Computed values

formula; space group; experiment; theory; remark; cell volume per atom [Å³ per atom]
titanium disulphide; I41/amd; TiS2 (C2/m): volume 39.12 Å³/atom (diffraction); GFN1-xTB (tight binding); doubtful: it relaxed to a cell whose proportions differ from the given one's by over 8%; 19.9